The electron affinity of the praseodymium atom is 0.11 eV.

In the gas phase, yttrium has an electron affinity of 0.31 eV as a free atom.

The element niobium has an electron affinity of 0.92 eV.

The electron affinity of bismuth is 0.94 eV.